Simulation summary

vdW-DF-C09 gives zirconium disulfide (R-3m, No. 166) an atomic volume of 22.0 Å3/atom.

r2SCAN gives BaIr2GaAs (I4mm, No. 107) a Fermi-level density of states g(EF) in the presence of SOC of 0.22 per eV per atom.

In experiments on VSe2 (1T trigonal, P-3m1), the bulk modulus is 46.5 GPa (300 K, high-pressure powder x-ray diffraction). r2SCAN+rVV10 predicts that vanadium diselenide (P21/m, No. 11) has a d ln M/d ln V of 0.46 and a bulk modulus B of 33.7 GPa.

r2SCAN predicts that Hf3Zr4TaN8 (R-3m, No. 166) has a hafnium 5d occupation number per atom of 2.3, a centroid of the occupied Hf 5d PDOS (EF = 0) of -4.98 eV, a zirconium 4d occupation number per atom of 2.5, a centroid of the occupied Zr 4d PDOS (EF = 0) of -4.20 eV, a tantalum 5d occupation number per atom of 3.3 and a centroid of the occupied Ta 5d PDOS (EF = 0) of -4.47 eV.

r2SCAN predicts that LaPaC2 (R-3m, No. 166) has a bulk modulus B0 of 132 GPa.

r2SCAN predicts that La2Pt4GeSb3 (P-4m2, No. 115) has an electric field gradient Vzz at La of -0.79 ×10²¹ V/m², a La quadrupolar coupling magnitude of 3.96 MHz, a highest La NQR frequency of 0.846 MHz, an electric field gradient Vzz at Ge of -7.47 ×10²¹ V/m² and an asymmetry parameter η of the Ge EFG tensor of 0.00.

HSE06 gives rhombohedral BiFeO3 (R3c) (+5.4% shear strain between [1-100] and [11-20]) an average nearest-neighbour interatomic distance of 1.996 Å, a d_min(Fe–first shell) of 1.935 Å and a largest Fe–ligand distance in the first coordination shell of 2.194 Å.

r2SCAN+U gives double perovskite barium manganese tungstate(111) (terminated by a half-occupied layer of Mn, with BaO3 beneath) an E − E_VBM of occupied surface states of 0.22 eV, a bulk CBM minus lowest unoccupied surface-state energy of 0.72 eV and an isotropic part of the surface stress tensor (positive for tension) of -0.1 N/m.

r2SCAN gives LiScPdAl (F-43m, No. 216) a λ_dip (reflectance) of 410 nm and a reflectance at the dip of 36 %.

Experiment gives WO3 (P4/nmm) a = 5.25, c = 3.915 Å (tetragonal, above 700 °C). r2SCAN predicts that α-tungsten(VI) oxide (P4/nmm, No. 129) (remark: doubtful) has an average nearest-neighbour interatomic distance of 1.829 Å, a c of 3.949 Å and a shortest interatomic distance involving W of 1.757 Å.

r2SCAN predicts that NaWO3 (Pm-3m, No. 221) has a Wulff shape elongation of 1, a degree of flatness of the equilibrium particle shape of 1, a Wulff-averaged surface energy of 1.248 J m⁻², a formation energy E_f of 5 nm NPs of -2.173 eV/atom and a particle sphericity from the Wulff construction of 0.94.

r2SCAN gives Al8Sb5As3 (R3) (remark: doubtful: the gap is so narrow that the bands may be inverted) a directional harmonic mean hole mass ⟨1/mh*⟩⁻¹ of 0.115 mₑ.

r2SCAN shifted to the HSE06 gap predicts that LaY7O12 (I212121, No. 24) has a n∞ of 1.90, a high-frequency dielectric constant of 3.60, a refractive index n (λ = 589 nm) of 1.93, an optical anisotropy Δn in the long-wavelength limit of 0.005, a 589 nm birefringence of 0.005 and a V-number of 43.

r2SCAN+rVV10 with HSE06 band edges predicts that Vac_{C} in C6H3Cl2OTl (P21/c, No. 14) (Wyckoff position 4e at (0.46, 0.19, 0.6)) (remark: further charges may be stable) has a number of unpaired electrons (q = +1) of 1 and a number of unpaired electrons (q = 0) of 0.00.

r2SCAN gives Gd2Rh2Pb (Cmmm, No. 65) a magnitude of the Gd spin magnetic moment with spin-orbit coupling of 7.02 μB.

r2SCAN with HSE06 band edges predicts that largely disordered Mo3Y on amorphous HfO2 with 7 O/nm² between them (remark: a learned potential made the glass; doubtful) has a φBp of 4.431 eV.

r2SCAN gives CuZrF6 (P-1) (at 300 K) a lattice heat conductivity of 2.2 W m⁻¹ K⁻¹, an isotopically pure lattice thermal conductivity of 2.2 W m⁻¹ K⁻¹, a κph with boundary scattering for 100 nm grains of 2.0 W m⁻¹ K⁻¹, a lattice thermal diffusivity (D_lat) of 0.90 mm²/s, a heat capacity at constant volume (Cv) of 2.47 MJ/(m³ K) and a heat-capacity-weighted relative anharmonic linewidth (% of phonon frequency) of 6.5.

r2SCAN+rVV10 gives CaICl2 (P-1) a minimum I–I interatomic distance of 2.67 Å and a shortest Ca–Cl distance of 2.72 Å.

HSE06 predicts that Rb2OsBrCl6 (P-1, No. 2) has a calculated electronic band gap of 0.89 eV.

r2SCAN predicts that Ti3Zn4 (R-3, No. 148) has an ε′(633 nm) of 0.35 and an ε″(633 nm) of 22.

r2SCAN+rVV10 gives Y5Bi2 (C2/c) a saturation magnetization of 0.15 T and a degree of spin polarisation at the Fermi energy of 33 %.

r2SCAN+rVV10 predicts that Sc7In3 (Cmmm, No. 65) (wavelength: 633, thickness: 10) has a b* color value (+ yellow, − blue) of 9, a CIELAB chroma of 10, a solar absorption efficiency of a flat surface of 45 %, a visible light transmission (VLT) at 10 nm film thickness of 36 %, a width of the spectral range with hyperbolic behavior of 0.00 eV and an absolute reflectance anisotropy between polarizations at 633 nm of 12 points.

Experimentally, Cs2Cu3SnF12 (monoclinic low-temperature phase, P21/c) has an ordered moment of 0.52 μB (for Cu, 10 K, neutron powder diffraction). r2SCAN+U gives Cs2Cu3SnF12 (R-3m) a maximum sphere-projected spin moment of 0.80 μB.

r2SCAN+rVV10 with HSE06 band edges predicts that the Rh(100)–single-layer MoS2 interface (remark: this method failed a lab check: a barrier's change between two contacts, against spectra) has a φBn of 0.88 eV and a φBp of 1.198 eV.

r2SCAN+rVV10 predicts that LaAgTeS (R-3m, No. 166) has an electric field gradient Vzz at Ag of -0.68 ×10²¹ V/m², an asymmetry parameter η of the Ag EFG tensor of 0.00, an electric field gradient Vzz at La of 4.01 ×10²¹ V/m², an asymmetry parameter η of the La EFG tensor of 0.00, a La quadrupolar coupling magnitude of 20.0 MHz and a highest La NQR frequency of 4.28 MHz.

r2SCAN gives La5Fe2B6 (R-3m, No. 166) an atomic volume of 17.4 Å3/atom.

r2SCAN gives Sr2Bi2O2Se3 (C2/m, No. 12) an elastic modulus c44 of 18.0 GPa, an elastic modulus c55 of 29.4 GPa, an elastic modulus c66 of 14.0 GPa, an elastic modulus c15 of 3.5 GPa, an elastic modulus c25 of 7.1 GPa and an elastic modulus c35 of 10.3 GPa.

r2SCAN+rVV10 with HSE06 band edges predicts that Sb_{O} in anti-Ruddlesden-Popper Ca4Sb2O (I4/mmm, No. 139) (remark: further charges may be stable) has a 0–0 transition energy for electron capture starting from charge state 0 of 1.04 eV, a Franck–Condon relaxation energy on electron trapping by the 0 charge state of 0.20 eV, a luminescence band maximum for radiative capture of an electron by the defect with charge 0 of 0.84 eV and an emission FWHM at room temperature for electron capture in charge state 0 of 0.24 eV.

r2SCAN+rVV10 gives NaPb2LaSe4 (P2/m, No. 10) an E_hull of 28 meV atom⁻¹, an atomization energy per atom of 4.11 eV/atom, a mass density of 6.51 g/cm3 and a formation enthalpy with spin-orbit coupling of -1.255 eV/atom.

HSE06+SOC predicts that electrons in the conduction band of monoclinic rubidium tantalate has a (S²σ/τ)_max at room temperature of 5.1 ×10¹⁰ W/(m K² s), a (S²σ/τ)_max at T = 600 K of 5.1 ×10¹⁰ W/(m K² s) and a (S²σ/τ)_max at T = 900 K of 4.1 ×10¹⁰ W/(m K² s).

r2SCAN+D3(BJ) predicts that an ultrathin sheet of AgBrCl (P21/m, No. 11) (2-layer-thick film) has an electronic density of states near the Fermi level (within about 0.2 eV) of 0.694 states/eV per atom.

r2SCAN gives LiY2OsO6 (P21/c, No. 14) an E_hull of 0.0 meV atom⁻¹, an atomization energy per atom of 6.23 eV/atom, a mass density of 6.87 g/cm3 and a formation enthalpy with spin-orbit coupling of -2.733 eV/atom.